1. (20-1) monoclinic hexavanadium tridecaoxide surface (space group C2/m), terminated by a half-occupied layer of O, with V beneath: DFT (r2SCAN) tensile surface stress averaged over directions 1.5 N/m
2. monoclinic Ga3BP2Sb2 (space group Cm): WC density of states within about 0.2 eV of the Fermi level 0.046 states/eV per atom
3. Dy2TeS2 (space group Immm): DFT (r2SCAN) density 5.70 g/cm³, energy above competing phases -2 meV/atom
4. A-type lanthanum sesquioxide: optB86b-vdW bulk modulus 121 GPa; vs expt.: bulk modulus = 102 GPa (powder, high-pressure X-ray diffraction)
5. Mg30CoCrO32 (space group P4/mmm): r²SCAN+U site moments (Co) 1.83 μB, site moments (Cr) 2.45 μB
6. orthorhombic TlTaS3 (space group Pnma), r2SCAN-optimized structure: LAK calculated band gap 0.9 eV; vs expt.: optical gap = 0.78 eV (at an unstated temperature)
7. monoclinic Pb5S2I6 (space group C2/m): r²SCAN+rVV10 elastic constant (C44) 10.7 GPa, elastic constant (C55) 14.4 GPa, elastic constant (C66) 14.9 GPa, elastic constant (C15) 1.3 GPa, elastic constant (C25) 0.8 GPa, elastic constant (C35) 2.8 GPa
8. monoclinic Ba3PdAl10O20 (space group C2/m), p-type transport: r²SCAN + SOC Seebeck coefficient at 300 K (doping 1e+18 per cm³) 681 μV/K, Seebeck coefficient at 300 K (doping 1e+19 per cm³) 482 μV/K, Seebeck coefficient at 300 K (doping 1e+20 per cm³) 282 μV/K, Seebeck coefficient at 300 K (doping 1e+21 per cm³) 71 μV/K